Simulation summary

crystal; symmetry; case; theory; remark; atomic volume [Å³ per atom]; experiment
Rb3Ta2AsS11; #9; -; r2SCAN+rVV10; -; 26; volume = 25.67 Å³/atom (100 K, diffraction)
Ag3TeO3F3; R3; -; r²SCAN; -; 14; -
Ti3Co13; #187; P = 4 GPa; r²SCAN; doubtful; 11; -
LiBi2; Pnnm; -; r²SCAN; -; 28; -
Cs2ZrCl6; #164; uniaxial strain ∥ [1-100]: +1.5%; vdW-DF-cx; -; 30; unstrained Cs2ZrCl6 (Fm-3m): volume = 31.50 Å³/atom (diffraction)
Mg4NiPd3; #166; -; r²SCAN; -; 15; -